DFT results

| Crystal | Symmetry | Method | Volume per atom [Å^3/atom] | lab value |
|---|---|---|---|---|
| F₆GeRb₂ | No. 164 | r2SCAN | 15.6 | volume 15.61 Å³/atom (diffraction) |